Calculated properties

| Crystal | Symmetry | System | Functional | Remark | Result | observed |
|---|---|---|---|---|---|---|
| cubic PdRuTi2 | Fm-3m | (1 1 1) surface plane | r2SCAN+rVV10 | - | work function φ 3.91 eV | - |
| cubic dimagnesium silicide | - | -1.5% uniaxial strain parallel to [001] | GGA-PBEsol | - | polycrystalline shear wave velocity 4.711 km s⁻¹; Debye temperature from elastic wave velocities 562.2 K | unstrained Mg2Si (Fm-3m): Debye temperature 570 K (from elastic constants, resonant ultrasound) |
| tetragonal GaZnPt | P4/nmm | - | r²SCAN | - | formation energy -0.53 eV atom⁻¹ | - |
| tetragonal bismuth thioiodide | I41md | - | HSE | - | calculated minimum vertical gap between the valence and conduction bands 2.70 eV | BiSI (Pnma): smallest direct gap 1.63 eV (room-temperature photoluminescence peak) |
| monoclinic BeRaSe2 | C2/c | (1 1 1) surface plane | r2SCAN+rVV10 | - | surface energy γ 0.43 J/m^2 | - |
| Al4AsP3 | P-43m | - | GGA-PBEsol | - | empirically estimated Vickers hardness 6.669 GPa; aggregate compressional wave velocity VP 7.228 km s⁻¹; polycrystalline shear wave velocity 4.030 km s⁻¹; Debye temperature from elastic wave velocities 483.9 K | - |
| cubic IrCo3Fe4 | Im-3m | double counting: fixed, kelvin: 600 | PBEsol+DMFT at 600 K with a fixed double counting | - | magnetic-ion character at the poorer band edge in DMFT, set to 0 if gapless or if a wide band determines the gap 0.0 % | - |
| HfZr3N4 | P4/mmm | - | GGA-PBEsol | - | incompressibility 273 GPa | - |
| SbTeI | Pnma | - | r2SCAN, of the electrons alone, at long wavelengths | - | birefringence δ 0.813; index of refraction 3.350 | - |
| orthorhombic La2Pb2O7 | Imma | - | DD-r2SCANH with spin-orbit coupling | - | Eg^dir − Eg (DD-r2SCANH) 0.00 eV | - |
| TeO2 | I41/a | - | r2SCAN+rVV10 | - | formation energy -0.97 eV atom⁻¹ | TeO2 (P41212): formation enthalpy -77.58 kcal/mol, or -1.121 eV/atom (291 K) |
| indium(II) telluride | - | 2D form, parallel bilayer, Te-on-Te stacking | optB86b-vdW | doubtful: it includes the strain energy of another functional's geometry | bilayer binding energy 0.176 J/m^2 | - |
| rutile SnO2 | P42/mnm | at 8 GPa | GGA-PBEsol | - | minimum optical phonon frequency ω_min at the Γ point (imaginary modes negative) 58.85 cm-1; average lattice thermal conductivity at 300 K 35.97 W m-1 K-1; phonon thermal conductivity κph in the plane normal to c at 300 K 31.00 W m-1 K-1; κL along the c axis at 300 K 45.93 W m-1 K-1; average lattice thermal conductivity of the isotopically pure crystal at 300 K 37.72 W m-1 K-1 | SnO2 (P42/mnm) at ambient pressure: thermal conductivity 30.3 W/(m K) (ceramic, 311 K, 98% SnO2, bulk density 6.62 g/cm3); SnO2 (rutile, P42/mnm) at ambient pressure: thermal conductivity 55 W/(m K) (in the basal plane); SnO2 (tetragonal, P42/mnm) at ambient pressure: thermal conductivity 51.4 W/(m K) (single crystal, along c, 298 K, laser flash) |
| trigonal AlInPAs | P3m1 | (0001) plane strained biaxially by +0.75% | PBE+D3(BJ) | - | calculated minimum direct energy gap 1.142 eV | - |
| trigonal AlInScN3 | P3m1 | - | r2SCAN+rVV10 | doubtful: it includes the strain energy of another functional's geometry | formation energy -1.18 eV atom⁻¹ | - |
| monoclinic LaBr3Cl2O4 | P2/m | - | r2SCAN+rVV10 | without LO-TO splitting | ω_max(Γ) 834 cm-1 | - |